CsHgBr3 (C2/c) by hybrid DFT (HSE06) => calculated VBM–CBM gap 2.0 eV; vs experimental value: CsHgBr3 (trigonal noncentrosymmetric, P32): band gap = 3.0 eV (powder, UV-vis diffuse reflectance)
wurtsalt ZnZrN2 by G0W0 with spin-orbit coupling => calculated VBM–CBM gap 3.1 eV
BaIn2O4 (P21/m), under biaxial strain of -1.6% in the (100) plane by TPSSh => calculated VBM–CBM gap 3.3 eV; vs experimental value: unstrained BaIn2O4 (monoclinic, P21/c): band gap = 2.8 eV (powder, diffuse reflectance)
PdIn (Pnma) by hybrid DFT (HSE06) => calculated VBM–CBM gap 0.0 eV; vs experimental value: PdIn (B2, Pm-3m): band gap = 0 eV (a metal, no gap)
Ag2PdO2 (Immm) by rev-vdW-DF2 => calculated VBM–CBM gap 0.0 eV
WTeCl9 (P-1) by hybrid DFT (HSE06) => calculated VBM–CBM gap 1.2 eV
CaSn2S3 (P-3m1) by hybrid DFT (HSE06) => calculated VBM–CBM gap 0.9 eV
BaSr3O8 (Fmmm), -2% uniaxial strain parallel to [001] by DFT (r2SCAN) => calculated VBM–CBM gap 2.6 eV
HfSn2S3Se3 (R3), on the lattice of TiSn2S3Se3 by DFT (r2SCAN) => calculated VBM–CBM gap 0.7 eV
HfVO4 (C2/m) by hybrid DFT (HSE06) => calculated VBM–CBM gap 3.2 eV
Zr2CoNi3Ge3 (Amm2) by DFT (PBEsol) => calculated VBM–CBM gap 0.0 eV
RbNCO (R3m) by LAK => calculated VBM–CBM gap 4.3 eV
Ta2VW3 (P4/mmm) by HSE12s => calculated VBM–CBM gap 0.0 eV
SrPdNi4 (P-6m2) by PBEsol+SOC => calculated VBM–CBM gap 0.0 eV
YPd6Sb (P4/mmm), +1.2% uniaxial strain parallel to [001] by DFT (PBEsol) => calculated VBM–CBM gap 0.0 eV
Ba2SO (Pmma), P2/m configuration, 50% heteroatomic pairs by DFT (PBEsol) => calculated VBM–CBM gap 1.2 eV